When monoclinic O6 Ru1 Ti1 Y1 (space group P21/m) is calculated with DFT (r2SCAN), the volume is 12.6 Å³/atom. When monoclinic S5 Ta2 (space group P21/m) is calculated with r2SCAN+rVV10, the volume is 19.4 Å³/atom. When Al1 O3 Sc1 (Pnma) is measured, the volume is 9.30 Å³/atom (283 K, diffraction). When orthorhombic Al1 O3 Sc1 (space group Cmcm) is calculated with DFT (r2SCAN), the volume is 9.1 Å³/atom. When NbPt2Be (space group P4/mmm) is calculated with DFT (r2SCAN), the volume is 13.7 Å³/atom. We ran r2SCAN+U on orthorhombic perovskite CaVO3 and found that its volume is 10.8 Å³/atom. We ran DFT-PBEsol on rhombohedral Co3 Cu4 (space group R3m) and found that its volume is 10.9 Å³/atom. In the lab, F4 H3 K1 (R-3c) shows a volume of 11.86 Å³/atom (diffraction). When rhombohedral F4 H3 K1 (space group R-3c) is calculated with DFT (r2SCAN), the volume is 11.5 Å³/atom. As measured, Fe1 Nb1 O4 (P2/c) has a volume of 10.82 Å³/atom (diffraction). When orthorhombic Fe1 Nb1 O4 (space group Cmmm) is calculated with mBEEF (remark: not the ground state), the volume is 11.2 Å³/atom.